Compound & Symmetry & System & Functional & Remark & Result & experimental value \\
\hline
a-HfO$_2$/crystalline AuIr interface & - & - & r2SCAN with HSE06 band edges & a learned potential made the glass; doubtful & hole barrier 2.939 eV & - \\
Pd$_5$Sn$_7$ & I4mm, #107 & - & SevenNet-l3i5 (machine-learned potential) & - & lowest optical phonon at the zone centre (negative if imaginary) 33.58 cm⁻¹ & - \\
Ta$_3$Ru & Pm$\bar{3}$n, #223 & - & OFR2 & - & density of states within about 0.2 eV of the Fermi level 0.603 states/eV per atom & - \\
Cs5U2S4ICl8 & Immm & - & HSE06 & - & computed least direct gap 2.89 eV & - \\
ZrNi$_2$Si$_2$ & P4/nmm, #129 & - & PBEsol & without LO-TO splitting & top optical phonon 442 cm-1 & - \\
Mn2Fe(CN)6 & P-31m & at 300 K & r2SCAN & - & cubic forces at classical thermal displacements percent of harmonic 16 & - \\
Cu$_3$Be$_2$O$_5$ & C2, #5 & - & r2SCAN+U & - & net moment 0.00 μB/atom & - \\
YCo9Si2 & I41/amd & - & r2SCAN & metallic, and in good metals electrons carry most of the heat & bulk over shear modulus 2.71; longitudinal sound speed 5.66 km/s; transverse sound speed 2.81 km/s; mean sound speed 3.16 km/s; Debye temperature 408 K; minimum lattice thermal conductivity 1.2 W/(m K) & - \\
B3 BeTe & - & substitutional Li on the Be site (Li$_{Be}$), in the growth regime where the defect forms most readily & r2SCAN with HSE06 band edges & - & formation energy with Fermi level at valence band top (charge 0) 1.36 eV; formation energy with Fermi level at valence band top (charge -1) 1.49 eV & - \\
CaSb2S4 & C2 & - & r2SCAN+rVV10 & - & energy above hull 69 meV/atom; cohesive energy 3.74 eV/atom; density 3.86 g/cm³; formation energy with spin-orbit coupling -0.862 eV/atom & - \\
TeSe$_2$ & R$\bar{3}$m, #166 & interstitial H atom (H$_{i}$) & HSE06 & - & transition level above valence band (+1/0) 0.41 eV; transition level below conduction band (+1/0) 0.00 eV & - \\
CaLa3Mg4 & Pmmm & - & r2SCAN & - & absorption of a small sphere in water (400 to 700 nm) 23 μm²/μm³; absorption of a small sphere in water (700 to 1350 nm) 5.6 μm²/μm³ & - \\
C10H8BrN3O2 & P21/m & +1% biaxial strain in the (001) plane & rVV10 & - & energy relative to the unstrained cell 0.224 meV/atom; mean in-plane stress, positive in tension 0.314 GPa & - \\
Cu3(PF6)F6 & Im-3m & - & r2SCAN & - & mean Bader basin volume (Cu) 8.1 Å³; mean Bader basin volume (P) 2.1 Å³; mean Bader basin volume (F) 14.2 Å³ & - \\
Zr substituting for Pt at the PtSi(001)/Si(001) interface & - & 0.84×10¹⁴ atoms/cm² & HSE06 & an idealized interface; the same calculation in r2SCAN failed its lab check & energy relative to the main interface site (in place of Pt, in the fourth atomic layer of PtSi) 0.00 eV; energy relative to the main interface site (in place of Pt, in the interior of PtSi) 1.62 eV & - \\
In2PaI4Cl2 & C2/m & - & r2SCAN+rVV10 & - & computed least direct gap 1.05 eV; computed band gap with spin-orbit coupling 0.86 eV & - \\
Dy$_6$In$_2$C & Fm$\bar{3}$m, #225 & - & r2SCAN & - & energy of formation -0.54 eV/atom & - \\
C$_7$H$_{10}$N$_2$O$_5$ & P2$_1$, #4 & - & r2SCAN+rVV10 & - & mean electron mass 12.00 m_e & - \\
In$_4$Sn$_3$O$_{12}$ & P$\bar{1}$, #2 & spin polarisation off & r2SCAN+rVV10 & - & energy of formation -1.90 eV/atom & - \\
Ag$_2$ZnP$_2$S$_6$ & C2/c, #15 & - & r2SCAN & - & r2SCAN gap without the coupling 2.31 eV & - \\
amorphous Si75Al16Y9 oxide & - & - & a learned potential & - & density 2.504 g/cm³; number density 68.429 atoms/nm³; mean coordination of the cations 4.207 & - \\
ScFe$_2$In & Pmma, #51 & - & r2SCAN with spin–orbit coupling & - & orbital moments (spins along c, Sc) -0.003 μB; orbital moments (spins along a, Sc) -0.001 μB & - \\
CsLiMoO$_4$ & P6$_3$, #173 & - & r2SCAN & - & computed band gap 4.99 eV & CsLiMoO4 (F-43m): optical gap 4.2 eV (single crystal, optical absorption edge) \\
AgIn$_2$PSe$_2$ & I$\bar{4}$m2, #119 & excess electron self-trapped as a small polaron & r2SCAN+rVV10 & no self-trapped carrier was found & trapping energy 0.00 eV & - \\
Au$_4$Ag$_2$Cd$_3$ & C2/m, #12 & (010) plane strained biaxially by -2.4% & MACE-MPA-0 (machine-learned potential) & - & volume 19.4 Å³/atom & - \\
LaBO$_3$ & R3m, #160 & - & r2SCAN shifted to the HSE06 gap & - & refractive index at long wavelengths 1.85; electronic permittivity 3.44; refractive index at 589 nm 1.88; birefringence at long wavelengths 0.082; birefringence at 589 nm 0.087; Abbe number 54 & LaBO3 (Pnma): refractive index 1.882 (at 589 nm, greatest principal value) \\
KNpTe$_2$ & R$\bar{3}$m, #166 & - & r2SCAN+rVV10 & - & sizes of spin moments (with spin-orbit coupling, Np) 3.72 μB; net spin moment (with spin-orbit coupling) 3.88 μB per formula unit & - \\
Na$_3$Sr$_3$Sb$_2$Bi & P$\bar{6}$2m, #189 & (10$\bar{1}$0) surface, thickness t = 21.3 Å & HSEsol+SOC & - & surface electron affinity 2.22 eV & - \\
ScCrRh$_6$ & P4/mmm, #123 & - & r2SCAN & - & log moment slope with log volume 1.38; hydrostatic bulk modulus 217 GPa & - \\
Sr$_2$MgPtO$_6$ & R$\bar{3}$, #148 & - & HSE06 & - & computed least direct gap 0.71 eV & - \\
PtCuGa & P6$_3$/mmc, #194 & - & r2SCAN & - & computed band gap 0.00 eV & - \\
CaNiRuSi2 & I-4m2 & - & MACE-MPA-0 (machine-learned potential) & - & lowest optical phonon at the zone centre (negative if imaginary) 152.9 cm⁻¹ & - \\